{"formula": "Au4CuRb7O2", "sg": "Immm, #71", "xc": "r2SCAN meta-GGA", "E_form [eV/atom]": -0.67}
{"formula": "TaLi3SSe3", "sg": "R3m, #160", "xc": "DFT-LDA", "remark": "doubtful: it includes the strain energy of another functional's geometry", "E_form [eV/atom]": -1.01}
{"formula": "AuPd2F11", "sg": "Ibam, #72", "xc": "r²SCAN+rVV10", "E_form [eV/atom]": -1.24}
{"formula": "CsCl-type LaAg", "sg": "Pm-3m, #221", "xc": "PET-MAD-S 1.6 (machine-learned potential)", "E_form [eV/atom]": -0.26}
{"formula": "TlSbS4", "sg": "Pcca, #54", "xc": "r²SCAN+rVV10", "E_form [eV/atom]": -0.23}
{"formula": "Cu6BiSe6", "sg": "Pnma, #62", "xc": "r2SCAN meta-GGA", "E_form [eV/atom]": -0.21}
{"formula": "TaCuNi", "sg": "P63/mmc", "xc": "PET-OMat-S (machine-learned potential)", "E_form [eV/atom]": -0.06}
{"formula": "K5HF4", "sg": "C2/m, #12", "xc": "r2SCAN meta-GGA", "E_form [eV/atom]": -2.40}
{"formula": "GeSi8C", "sg": "R3m", "xc": "HSE06 hybrid DFT", "E_form [eV/atom]": 0.22}
{"formula": "GaZn6Cu", "sg": "P4/mmm, #123", "xc": "r2SCAN meta-GGA", "E_form [eV/atom]": 0.03}
{"formula": "Rb2GeP2", "sg": "Ibam, #72", "xc": "r²SCAN+rVV10", "E_form [eV/atom]": -0.49}
{"formula": "TaMoPtNi", "sg": "Pmmm", "xc": "DFT (PBEsol)", "E_form [eV/atom]": -0.34}
{"formula": "NbSn2Te2", "sg": "I4/mmm, #139", "xc": "r²SCAN+D3(BJ)", "E_form [eV/atom]": -0.02}
{"formula": "Co4Cu3BiO12", "sg": "Im-3, #204", "xc": "r²SCAN+U", "E_form [eV/atom]": -1.02}
{"formula": "Ag2Mn", "sg": "C2/m, #12", "xc": "SevenNet-0 (machine-learned potential)", "E_form [eV/atom]": 0.16}
{"formula": "SiS2", "sg": "P4_2/mcm, #132", "xc": "HSE06 hybrid DFT", "E_form [eV/atom]": -0.76, "lab value": "SiS2 (Ibam): formation enthalpy = -250 kJ/mol (298 K, thermochemical tables)"}
{"formula": "SnCdGe2Cl8", "sg": "P-1, #2", "xc": "r²SCAN+rVV10", "E_form [eV/atom]": -1.09}
{"formula": "Pt2PdPTe", "sg": "P2_1/m, #11", "xc": "SCAN", "remark": "doubtful: it includes the strain energy of another functional's geometry", "E_form [eV/atom]": -0.37}
{"formula": "NiMg4", "sg": "I4/m, #87", "xc": "r2SCAN meta-GGA", "E_form [eV/atom]": -0.05}
{"formula": "Co2ZrLaSi2", "sg": "P-3m1, #164", "xc": "r2SCAN meta-GGA", "E_form [eV/atom]": -0.64}
{"formula": "NaAcSn2Br8", "sg": "P2/m", "xc": "r²SCAN+rVV10", "E_form [eV/atom]": -1.43}
{"formula": "SnIn3Pd4Sr2", "sg": "P-4m2, #115", "xc": "r2SCAN meta-GGA", "E_form [eV/atom]": -0.69}
{"formula": "AlGaMnSe4", "sg": "I-4, #82", "xc": "r²SCAN+rVV10", "E_form [eV/atom]": -0.88}
{"formula": "In3CuAs2S2", "sg": "P-4m2, #115", "xc": "DFT (PBEsol)", "E_form [eV/atom]": -0.33}